Laboratory data

compound & method & unit cell volume [Å³] \\
\hline
K2Be3Zn2F12 (P213, Z = 4, diffraction) & experiment & 980 \\
Ni2Si (NiAs type, P63/mmc, Z = 2, high-temperature phase, above 1214 C) & experiment & 61 \\
PrVGe3 (P63/mmc, Z = 2, polycrystal, powder X-ray diffraction) & experiment & 190 \\
GdIr2B2 (Fddd, Z = 8, diffraction) & experiment & 582 \\